{"formula": "ScInOSe2", "sg": "P4/nmm, #129", "xc": "HSE", "density of states within about 0.2 eV of the Fermi level [states/eV per atom]": 0.223, "shear modulus (Hill average) [GPa]": 21.02, "Young's modulus (Hill average) [GPa]": 52.98, "Poisson's ratio (Hill average)": 0.261, "longitudinal speed of sound in a polycrystal [km/s]": 3.482, "transverse speed of sound in a polycrystal [km/s]": 1.981}
{"formula": "La2MgNiO6", "sg": "C2/m", "xc": "r²SCAN+U", "electrons per atom (filled shells, O 2p)": 4.9, "band centre from the valence band top (filled shells, O 2p) [eV]": -1.98}
{"formula": "Sc3RhIn2AlGe2", "sg": "Amm2, #38", "xc": "r²SCAN", "formation energy [eV/atom]": -0.77}
{"formula": "MoTe2", "sg": "P-6m2, #187", "xc": "r²SCAN+rVV10", "calculated least direct gap slope with log volume [eV]": -0.91, "hydrostatic bulk modulus [GPa]": 24.0, "experiment": "MoTe2 (P63/mmc): bulk modulus 39.4 GPa (by x-ray diffraction under pressure, on a powder)"}
{"formula": "GaPSe2S2", "sg": "P222, #16", "xc": "HSE", "calculated least direct gap [eV]": 2.82, "calculated band gap with spin-orbit coupling [eV]": 2.58}
{"formula": "α-SnS", "sg": "Pnma", "case": "+3% biaxial strain in the (001) plane", "xc": "HSE", "calculated band gap [eV]": 1.54, "experiment": "unstrained SnS (orthorhombic (GeS-type, Pnma)): band gap 1.09 eV (single crystal, 300 K, optical absorption)"}
{"formula": "KAgAu", "sg": "Cmcm", "xc": "r²SCAN+rVV10", "magnetic moment [μB/atom]": 0.00}
{"formula": "AlIn3", "sg": "P63/mmc, #194", "xc": "GGA-PBEsol", "calculated band gap [eV]": 0.00}
{"formula": "BaLa2ZnO5", "sg": "I4/mcm", "case": "Al on Zn's site", "xc": "r²SCAN with HSE06 band edges", "remark": "further charges may be stable", "unpaired electrons (charge +1)": 0.00, "unpaired electrons (charge 0)": 1}
{"formula": "KFeTiSe3", "sg": "P21/m, #11", "xc": "r²SCAN", "resistivity times mean free path along worst axis [×10⁻¹⁶ Ω m²]": 931, "spin polarisation of current [%]": -100}
{"formula": "AgHg2InS4", "sg": "I-42m, #121", "xc": "r²SCAN+rVV10", "remark": "without LO-TO splitting", "highest zone-center phonon [cm-1]": 311}
{"formula": "Cu9ZnAl2", "sg": "P4/mmm", "xc": "r²SCAN", "interband ε2 (0.5 eV)": 58, "interband ε2 (0.75 eV)": 17, "interband ε2 (1 eV)": 7.1, "interband ε2 (1.25 eV)": 4.0, "interband ε2 (1.5 eV)": 2.5, "interband ε2 (2 eV)": 2.0}